Simulation summary

r2SCAN+rVV10 gives CsNb2Sb2 (P-3m1) a modulus of rigidity (G) of 12 GPa and a Young's modulus of 33 GPa.
HSE06 + spin-orbit coupling predicts that electrons in HgAl2Se4 (Fd-3m) has a largest ratio of power factor to scattering time at 600 K with a thermopower of at least 100 μV/K in magnitude of 3.0 ×10¹⁰ W/(m K² s) and a largest ratio of power factor to scattering time at 900 K with a thermopower of at least 100 μV/K in magnitude of 6.2 ×10¹⁰ W/(m K² s).
r2SCAN+U gives a chemically disordered alloy of GdGa₀.₅V₀.₅O₃ (Pnma) a mean separation between nearest-neighbor vanadium and oxygen atoms of 2.02 angstrom and a mean separation between nearest-neighbor gallium and oxygen atoms of 1.99 angstrom.
In the lab, CaMg(CO3)2 (R-3) shows a C11 of 205 GPa (dolomite), a C12 of 69 GPa (Brillouin scattering), a C13 of 57.4 GPa (dolomite, 298 K), a C33 of 113 GPa (dolomite, 298 K) and a C44 of 39.8 GPa (dolomite, 298 K). r²SCAN gives dolomite CaMg(CO3)2 (R-3) a single-crystal elastic constant C11 of 212 GPa, a single-crystal elastic constant C12 of 71.9 GPa, a single-crystal elastic constant C13 of 62.3 GPa, a single-crystal elastic constant C33 of 116 GPa, a single-crystal elastic constant C44 of 42.3 GPa and a single-crystal elastic constant C14 of 20.8 GPa.
DD-r2SCANH predicts that neutral Fᵢ in NaSr₃Be₃B₃O₉F₄ (R3m) (supercell of 46 atoms) has a computed maximum gap around the Fermi energy of 5.713 eV, a computed energy of the lowest unoccupied state relative to the highest occupied state of 3.616 eV, a total spin moment ms of the cell of 1 Bohr magnetons and a maximum local spin moment of 0.425 Bohr magnetons.
r2SCAN+U predicts that CsFeO₄ (Pnma) has an E_form of -0.89 eV/atom.
r²SCAN gives Sr₂Ir (Fm3̄m) a modulus of rigidity (G) of 17 GPa and a Young's modulus of 45 GPa.
r²SCAN predicts that ordered MnCo₂Ge₀.₇₅Si₀.₂₅ (R3̄m) has a Mn 3d electron count per atom (filled states) of 5.8, an occupied Mn 3d band centre relative to EF of -2.42 eV, a Co 3d electron count per atom (filled states) of 8.0, an occupied Co 3d band centre relative to EF of -2.03 eV, a Ge 4s electron count per atom (filled states) of 1.4 and an occupied Ge 4s band centre relative to EF of -10.11 eV.
rVV10 gives Bi3SbSe2Te4 (R3m) (+1.5% uniaxial strain along [1-100], other dimensions held) a minimum optical phonon frequency ω_min at the Γ point (imaginary modes negative) of 16.36 1/cm.
r²SCAN predicts that BaInNbO₅ (C2/c) has a computed derivative of the smallest direct gap with respect to ln V of -4.04 eV and a hydrostatic bulk modulus of 81.6 GPa.
r2SCAN + spin-orbit coupling predicts that Ba₂CaGa₂As₄ (C2/m) (remark: The undoped crystal's own electrons and holes change the coefficient by 10 μV/K or more up to 10¹⁸ per cm³ at 300 K, up to 10²⁰ at 600 K and up to 10²⁰ at 900 K, and the second set's often at heavier doping and lower temperature too. Those values, of which some even have their sign reversed, hang on the gap, and on giving electrons and holes the same relaxation time. r2SCAN usually makes a gap too narrow. HSE06 gives these bands a gap of 0.52 eV) has an undoped σ/τ along the least conducting axis at 300 K of 0.014 ×10¹⁸ per Ω m s, an undoped σ/τ along the least conducting axis at 600 K of 0.27 ×10¹⁸ per Ω m s and an undoped σ/τ along the least conducting axis at 900 K of 0.83 ×10¹⁸ per Ω m s.
N12 predicts that CsRb₂Br₃ (P3̄m1) (remark: without LO-TO splitting) has a highest-frequency Γ mode without LO–TO splitting of 110 1/cm.